Simulation summary

monoclinic CuNb2O6 (#14) by HSE06 => theoretical bandgap energy 3.66 eV [lab value: CuNb2O6 (phase not stated): band gap = 1.9 eV]
CeZnGeO (#129) by r2SCAN (remark: One compound that might be among its lowest competing phases, Ce16O27 (from the Materials Project, space group P1, with 86 atoms in its primitive cell), went uncalculated, so the energy above the hull may be too low) => E above hull 0.0 meV/atom
R-3m KLaTe2(01-12) on P21 Te2O5(10-1), fit 4 by r2SCAN+rVV10 with HSE06 band edges => barrier height for holes going from KLaTe2 to Te2O5 1.53 eV, barrier height for electrons going from Te2O5 to KLaTe2 0.157 eV
Nb3Ru (#63) by r2SCAN => L* value 86, CIELAB a* 0.00, CIE 1976 b* coordinate 4, chroma C* 4
WPtAg (#129), ε_biax = -1.2% in the (001) plane by r2SCAN+D3(BJ)-ATM+SOC => N(E) within ~0.2 eV of EF 0.452 states/eV per atom, ΔE vs. the undeformed cell 5.898 meV/atom, average in-plane normal stress (+ tensile, − compressive) -4.761 GPa
K2AgAl3F12 (#166) by r2SCAN => mean net atomic charge of K from Bader analysis 0.93 e, mean net atomic charge of Ag from Bader analysis 0.80 e, mean net atomic charge of Al from Bader analysis 2.64 e, mean net atomic charge of F from Bader analysis -0.88 e
Nb2Ni3Zn (Fmmm) by r2SCAN => ε″ (interband, 0.5 eV) 75, ε″ (interband, 0.75 eV) 41, ε″ (interband, 1 eV) 30, ε″ (interband, 1.25 eV) 29, ε″ (interband, 1.5 eV) 32, ε″ (interband, 2 eV) 27
Ba2H2O2BrCl (#156), superlattice with a 1 + 1 repeat by HSE06 => atomic volume 22.9 Å^3/atom
LuYO3 (Pnma) by r2SCAN shifted to the HSE06 gap => long-wavelength index of refraction 1.97, ε_inf 3.89, 589 nm refractive index 2.00, static electronic birefringence 0.049, birefringence value (Δn) at λ = 589 nm 0.052, Abbe value 46
TlMn2InCl6 (#15) by r2SCAN+U+rVV10 => theoretical bandgap energy 3.07 eV
half-Heusler ScPdBi (F-43m) by r2SCAN => average electronic permittivity εel 22.10
rhombohedral LaAlO3 (#167), N_O–Sr_La pair by HSE06 (remark: N_O–Sr_La(+5) may not be converged) => net spin moment at charge +5 1 Bohr magnetons